DFT results

| Formula | Symmetry | Case | lab value | Theory | Volume [Å³/atom] |
|---|---|---|---|---|---|
| xenotime-type lutetium orthophosphate | - | at 6 gigapascals | LuPO4 (I41/amd) at ambient pressure: volume = 11.44 Å³/atom (298 K, diffraction) | PET-OMAD-S (machine-learned potential) | 11 |
| Ti₂AlN MAX phase | - | -0.5% isotropic strain within the (0001) plane | - | DFT-PBEsol | 13 |
| intermetallic Ti₂CuIn | No. 139 | - | - | MACE-MPA-0 (machine-learned potential) | 17 |
| CuPt-ordered In₂PAs | - | - | - | MACE-MPA-0 (machine-learned potential) | 28 |
| Na₂ZnGeSe₄ | No. 82 | - | - | r2SCAN+rVV10 | 26 |
| TiRuC | P-62m | - | - | PET-MAD-S 1.6 (machine-learned potential) | 11 |
| Mg2Si | Fm-3m | -2.4% uniaxial strain along [111] | unstrained Mg2Si (Fm-3m): volume = 21.34 Å³/atom (diffraction) | DFT-PBEsol | 21 |
| antifluorite dirubidium selenide | - | - | volume = 42.97 Å³/atom (diffraction) | DFT (LDA) | 39 |
| intermetallic WNb | No. 221 | - | - | DFT (LDA) | 16 |
| Ga₂AlP₂As | No. 119 | - | - | DFT (LDA) | 21 |
| KO₃Br | No. 160 | - | volume = 16.95 Å³/atom (diffraction) | DFT (LDA) | 15 |
| NaFe2O2N | Cm | - | - | DFT-r2SCAN | 13 |